DFT results

pyrite-type MgTe2 (Pa-3) by PET-OMAD-S (machine-learned potential) (remark: without LO-TO splitting) -> highest Γ-point phonon frequency 227 cm-1
hexagonal SnNaAs (P63mc, no. 186) by r2SCAN+rVV10 (remark: without LO-TO splitting) -> highest Γ-point phonon frequency 227 cm-1
BeInPO4 (Pna21) by r2SCAN+rVV10 (remark: without LO-TO splitting) -> highest Γ-point phonon frequency 1149 cm-1
hexagonal KMgCO3F (P-6, no. 174) by DFT-r2SCAN (remark: without LO-TO splitting) -> highest Γ-point phonon frequency 1467 cm-1
tetragonal Pd2CaAs2 (I4/mmm, no. 139) by DFT-PBEsol (remark: without LO-TO splitting) -> highest Γ-point phonon frequency 251 cm-1
BiSbSe2I2 (P21/m) by r2SCAN+rVV10 (remark: without LO-TO splitting) -> highest Γ-point phonon frequency 216 cm-1
KI2O5F (Pc) by r2SCAN+rVV10 (remark: without LO-TO splitting) -> highest Γ-point phonon frequency 858 cm-1
tetragonal barium peroxide (I4/mmm, no. 139) by r2SCAN+rVV10 (remark: without LO-TO splitting) -> highest Γ-point phonon frequency 911 cm-1 [measured: highest zone-centre phonon 843 cm⁻¹ (powder, Raman)]